Simulation summary

At the r2SCAN level, Al3LaSrO7 (Cmm2, #35) shows an electron DOS mass m_de of 0.50 mₑ, an effective DOS N_c (T = 300 K) of 8.9e+18 cm^-3, an energy separation to the next conduction band of 0.44 eV, an effective mass of holes of 6.2 mₑ, a valence-band density-of-states effective mass of 7.9 mₑ and an effective density of states for holes at T = 300 K of 5.5e+20 cm^-3.
At the r2SCAN+U level, UAg3I2Br6 (C2/m, #12) shows a heat of formation of -0.8 eV/atom.
At the r2SCAN's bands fitted to HSE06's (without spin-orbit coupling) level, arsenic tritelluride (P2_1/c, #14) (temperature: 300, bands: hse06, carriers: holes, doping: 19) shows an E_g (HSE06) of the input bands of 0.96 eV.
At the DD-RSH-CAM with spin-orbit coupling level, Cd2SrP2 (P-3m1, #164) shows a calculated VBM–CBM gap of 1.5 eV. As measured, it has a band gap of 1.29 eV (a direct gap, at 298 K, by photoluminescence, on a powder).
According to r2SCAN+SOC, Rb2SnI2Br2 (I4/mmm) has a r2SCAN E_g w/ SOC of 1.01 eV.
At the r2SCAN+rVV10 level, the Mössbauer hyperfine parameters of 193Ir in Cu2IrBa8 (C2/m, #12) shows an Ir isomer shift δ (vs. Ir metal) of 3.35 mm/s.
According to HSE06, FrAmI3 (Cmcm) has a calculated VBM–CBM gap of 2.1 eV.
At the HSE06 level, InMoTiC (P6_3mc, #186) shows a heat of formation of -0.5 eV/atom.
According to r2SCAN, Zr5B2Te (I4/mcm, #140) has a V/N of 18 Å^3/atom.
According to r2SCAN, Ba3ZnTa2O9 (P-3m1) has a B/G ratio of 2.07, a longitudinal wave velocity of 5.62 km/s, a transverse elastic wave velocity v_t of 3.05 km/s, an average sound speed v_avg of 3.40 km/s, a Debye temperature T_D of 423 K and a minimum lattice contribution to the thermal conductivity of 1.1 W/m·K. Experimentally, it has a Debye temperature of 339 K (polycrystal, calorimetric, T^3 fit of the heat capacity).
At the r2SCAN level, Gd2CF2 (P-3m1, #164) shows a largest sphere-integrated spin magnetisation of 6.92 μ_B.
According to r2SCAN with HSE06 band edges, F incorporated on the O sublattice (F_O) in lithium cesium sulfate (Pnma, #62) (4c (0.04, 0.25, 0.58)) (remark: The perfect crystal gains by a distortion that a defect or a carrier set off in another calculation, so it is probably unstable at 0 K, and these numbers are for the undistorted form) has a trap level E_t − E_v (0/-1) of 3.74 eV and a trap depth E_c − E_t (0/-1) of 3.39 eV.
At the r2SCAN level, NiBaC (I4/mmm, #139) (remark: the magnetic order is undecided) shows a magnetic moment per atom of 0.0 μB per atom.
At the PBEsol level, Li2In3Ge3 (P63cm) shows a V/N of 22 Å^3/atom.
At the r2SCAN level, Al3Cu2Mg2 (C2/m, #12) shows a Cu 3d partial density of states at the Fermi level per eV per Cu atom of 0.063 and an Al 3p partial density of states at the Fermi level per eV per Al atom of 0.31.
At the HSE12 level, Sn3PdSr (I4mm, #107) shows a density of states within about 0.2 eV of the Fermi energy of 0.240 states/eV per atom, a polycrystalline shear modulus in the Voigt-Reuss-Hill approximation of 25.10 GPa, a polycrystalline Young's modulus (Hill) of 66.67 GPa, a C11 of 95.75 GPa, a C12 of 41.89 GPa and a C13 of 54.53 GPa.